First-principles data

[PBEsol + SOC] Hf₂SnC MAX phase: total e–ph coupling constant = 0.34, partial λ of the lowest three phonon branches relative to λ_tot = 19 %, superconducting transition temperature = 0.00 K, superconducting Tc from anisotropic theory = 0.14 K, electronic heat capacity coefficient renormalised by electron-phonon coupling = 4.8 mJ/(K² mol of formula units), spin-summed Fermi-level DOS = 0.38 per eV per atom
[r2SCAN meta-GGA] hexagonal InTi₄N₂S (P6̄m2): total e–ph coupling constant = 0.42, partial λ of the lowest three phonon branches relative to λ_tot = 10 %, superconducting transition temperature = 0.83 K, superconducting Tc from anisotropic theory = 0.88 K, superconducting transition temperature from the McMillan formula = 0.96 K, Tc (Allen-Dynes) = 0.97 K
[r2SCAN meta-GGA] tetragonal NbB₂ (I4₁/amd): total e–ph coupling constant = 0.69, partial λ of the lowest three phonon branches relative to λ_tot = 36 %, superconducting transition temperature = 9.3 K, superconducting Tc from anisotropic theory = 9.8 K, superconducting transition temperature from the McMillan formula = 10 K, Tc (Allen-Dynes) = 11 K; vs experiment: NbB2 (P6/mmm): electron–phonon coupling constant 0.36 (polycrystal, by McMillan's formula, McMillan formula from calorimetric Tc and Debye temperature), superconducting temperature 0.62 K (conflicting reports)
[r2SCAN meta-GGA] tetragonal TiPd₅Ge (P4/mmm): total e–ph coupling constant = 0.13, partial λ of the lowest three phonon branches relative to λ_tot = 22 %, superconducting transition temperature = 0.00 K, superconducting Tc from anisotropic theory = 0.00 K, electronic heat capacity coefficient renormalised by electron-phonon coupling = 5.8 mJ/(K² mol of formula units), spin-summed Fermi-level DOS = 0.31 per eV per atom
[DFT (PBEsol)] orthorhombic MoMn₂B₄ (Immm): electron-phonon mass enhancement parameter λ of minority-spin carriers = 0.46, minority-spin transport electron-phonon coupling constant = 0.49
[r2SCAN meta-GGA] CaRh2P2 (I4/mmm): total e–ph coupling constant = 0.57, partial λ of the lowest three phonon branches relative to λ_tot = 23 %, superconducting transition temperature = 3.2 K, superconducting Tc from anisotropic theory = 3.3 K, superconducting transition temperature from the McMillan formula = 3.7 K, Tc (Allen-Dynes) = 3.7 K
[r2SCAN meta-GGA] cubic YCu (Pm3̄m): total e–ph coupling constant = 0.42, partial λ of the lowest three phonon branches relative to λ_tot = 67 %, superconducting transition temperature = 0.29 K, superconducting Tc from anisotropic theory = 0.33 K, superconducting transition temperature from the McMillan formula = 0.34 K, Tc (Allen-Dynes) = 0.34 K; vs experiment: superconducting temperature 0.33 K (B2 (CsCl type))
[PBEsol + SOC] cubic SrBi₃ (Pm3̄m): total e–ph coupling constant = 1.02, partial λ of the lowest three phonon branches relative to λ_tot = 44 %, superconducting transition temperature = 3.9 K, superconducting Tc from anisotropic theory = 4.0 K, superconducting transition temperature from the McMillan formula = 3.9 K, Tc (Allen-Dynes) = 4.1 K; vs experiment: superconducting temperature 5.62 K (L1_2)
[DFT (PBEsol)] tetragonal Co₄Pt₃ (I4/mmm): electron-phonon mass enhancement parameter λ of minority-spin carriers = 0.98, minority-spin transport electron-phonon coupling constant = 0.99
[r2SCAN meta-GGA] cubic La₃Al (Pm3̄m): total e–ph coupling constant = 2.90, partial λ of the lowest three phonon branches relative to λ_tot = 49 %, superconducting transition temperature = 16 K, superconducting Tc from anisotropic theory = 16 K, superconducting transition temperature from the McMillan formula = 12 K, Tc (Allen-Dynes) = 16 K; vs experiment: electron–phonon coupling constant 0.88 (single crystal, by McMillan's formula, McMillan equation), superconducting temperature 6.06 K (roughly, by heat capacity, on a single crystal)
[r2SCAN meta-GGA] tetragonal CaGe₃ (I4/mmm): total e–ph coupling constant = 0.98, partial λ of the lowest three phonon branches relative to λ_tot = 21 %, superconducting transition temperature = 7.0 K, superconducting Tc from anisotropic theory = 7.1 K, superconducting transition temperature from the McMillan formula = 7.2 K, Tc (Allen-Dynes) = 7.6 K; vs experiment: electron–phonon coupling constant 0.72 (by McMillan's formula, McMillan formula), superconducting temperature 6.8 K (on a sample synthesised at high pressure)
[DFT (PBEsol)] tetragonal GdCo₂B₂ (I4/mmm): electron-phonon mass enhancement parameter λ of minority-spin carriers = 0.20, minority-spin transport electron-phonon coupling constant = 0.21